Compound; Symmetry; System; Method; Volume [Å³/atom]; experiment
β-pyrochlore CsOs2O6; -; -; DFT (r2SCAN); 15; -
orthorhombic KHg2Cl5; Cmcm; -; r²SCAN+rVV10; 31; -
orthorhombic ZnSeO3; Pnma; -; DFT (r2SCAN); 11; ZnSeO3 (Pbca): volume = 13.40 Å³/atom (diffraction)
monoclinic C4Br2F6Te; C2/c; under 4.5 GPa; r²SCAN+rVV10; 14; -
monoclinic Ba3Pd4Ge2; C2/m; -; DFT (r2SCAN); 25; -
monoclinic RbCdPdBr6; C2; -; r²SCAN+rVV10; 34; -
tetragonal GeMoO5; P4/n; -; DFT (r2SCAN); 12; -
orthorhombic Sr3CaAu6Ag2; F222; -; CHGNet 0.3.0 (machine-learned potential); 25; -
monoclinic PdSO3; P21/m; -; vdW-DF3-opt2; 14; -
tetragonal GeSe2; P41212; -; r²SCAN+rVV10; 27; -
monoclinic FrCoVF6; C2/m; -; r²SCAN+U; 16; -
CsCl-type VRu; -; -1.5% biaxial strain parallel to (110); DFT (PBEsol); 13; unstrained VRu (Pm-3m): volume = 13.50 Å³/atom (diffraction)
monoclinic CdAl4SbAs3Se; Pm; +0.75% biaxial strain parallel to (100); hybrid DFT (HSE06); 25; -
hexagonal Nb4AlSiC2; P-6m2; -; DFT (r2SCAN); 14; -
tetragonal LuRhIn5; P4/mmm; -; DFT (r2SCAN); 22; -
ScIn2AlN4; Cmmm; -; hybrid DFT (HSE06); 11; -